## InTe in Fm-3m
r²SCAN results
mean linear thermal expansion coefficient at 300 K: 23.23 10⁻⁶/K
mean Grüneisen parameter at 300 K: 2.354
heat capacity at constant pressure at 300 K: 52.26 J/(mol K)
entropy at 298.15 K: 100.62 J/(mol K)
experiment: InTe (I4/mcm): heat capacity = 50.68 J/(mol K) (298.15 K, adiabatic calorimetry), standard entropy = 105.7 J/(mol K) (298 K)

## HfO2 in P42/nmc
GGA-PBEsol results
mean linear thermal expansion coefficient at 300 K: 12.03 10⁻⁶/K
mean Grüneisen parameter at 300 K: 2.491
heat capacity at constant pressure at 300 K: 58.35 J/(mol K)
entropy at 298.15 K: 62.16 J/(mol K)
experiment: HfO2 (phase not stated): linear thermal expansion coefficient = 6.5 10⁻⁶/K (298 to 573 K, typical insulator ceramic), heat capacity = 60.25 J/(mol K) (298.15 K), standard entropy = 59.3 J/(mol K) (298 K)

## In4Bi3Sb in P-43m
r²SCAN results
mean linear thermal expansion coefficient at 300 K: 5.549 10⁻⁶/K
mean Grüneisen parameter at 300 K: 0.586
heat capacity at constant pressure at 300 K: 195.52 J/(mol K)
entropy at 298.15 K: 387.92 J/(mol K)

## Ru4Al3Ge in Im-3m
r²SCAN results
mean linear thermal expansion coefficient at 300 K: 8.177 10⁻⁶/K
mean Grüneisen parameter at 300 K: 1.994
heat capacity at constant pressure at 300 K: 184.96 J/(mol K)
entropy at 298.15 K: 208.16 J/(mol K)

## Cd2V2O7 in C2/m
GGA-PBEsol results
mean linear thermal expansion coefficient at 300 K: 3.325 10⁻⁶/K
mean Grüneisen parameter at 300 K: 0.400
heat capacity at constant pressure at 300 K: 210.5 J/(mol K)
entropy at 298.15 K: 256.5 J/(mol K)
experiment: heat capacity = 223 J/(mol K) (320 K, differential scanning calorimetry)

## zinc-blende MgSe, at 1 GPa
r²SCAN results
mean linear thermal expansion coefficient at 300 K: 4.451 10⁻⁶/K
mean Grüneisen parameter at 300 K: 0.494
heat capacity at constant pressure at 300 K: 45.70 J/(mol K)
entropy at 298.15 K: 63.60 J/(mol K)
experiment: MgSe (phase not stated) at ambient pressure: standard entropy = 62.8 J/(mol K) (298 K); MgSe (rock salt, Fm-3m) at ambient pressure: heat capacity = 47.98 J/(mol K) (298 K)

## Ni3RhSi8 in Pm-3m
GGA-PBEsol results
mean linear thermal expansion coefficient at 300 K: 8.751 10⁻⁶/K
mean Grüneisen parameter at 300 K: 1.675
heat capacity at constant pressure at 300 K: 261.6 J/(mol K)
entropy at 298.15 K: 258.6 J/(mol K)

## chalcopyrite CdSnAs2
PET-OMAD-S (machine-learned potential) results
mean linear thermal expansion coefficient at 300 K: 5.615 10⁻⁶/K
mean Grüneisen parameter at 300 K: 0.641
heat capacity at constant pressure at 300 K: 95.60 J/(mol K)
entropy at 298.15 K: 159.48 J/(mol K)
experiment: linear thermal expansion coefficient = 4.7 10⁻⁶/K (300 K), heat capacity = 97.6 J/(mol K), standard entropy = 173.3 J/(mol K)

## rock-salt CsI
DFT-LDA results
mean linear thermal expansion coefficient at 300 K: 29.25 10⁻⁶/K
heat capacity at constant pressure at 300 K: 51.50 J/(mol K)
entropy at 298.15 K: 121.04 J/(mol K)
experiment: CsI (Pm-3m): linear thermal expansion coefficient = 50 10⁻⁶/K (298 to 323 K), heat capacity = 52.8 J/(mol K) (298.15 K, evaluated compilation), standard entropy = 123.1 J/(mol K) (298 K)

## CuAgHgSiTe4 in I-4
r²SCAN results
mean linear thermal expansion coefficient at 300 K: 9.487 10⁻⁶/K
mean Grüneisen parameter at 300 K: 1.037
heat capacity at constant pressure at 300 K: 192.80 J/(mol K)
entropy at 298.15 K: 354.56 J/(mol K)

## Al6AsN5 in P31m
PET-OMAD-S (machine-learned potential) results
mean linear thermal expansion coefficient at 300 K: 3.735 10⁻⁶/K
mean Grüneisen parameter at 300 K: 0.777
heat capacity at constant pressure at 300 K: 205.7 J/(mol K)
entropy at 298.15 K: 165.7 J/(mol K)

## TiGa3N4 in Pm-3m
PET-OMAD-S (machine-learned potential) results
mean linear thermal expansion coefficient at 300 K: 12.68 10⁻⁶/K
mean Grüneisen parameter at 300 K: 2.674
heat capacity at constant pressure at 300 K: 163.28 J/(mol K)
entropy at 298.15 K: 149.44 J/(mol K)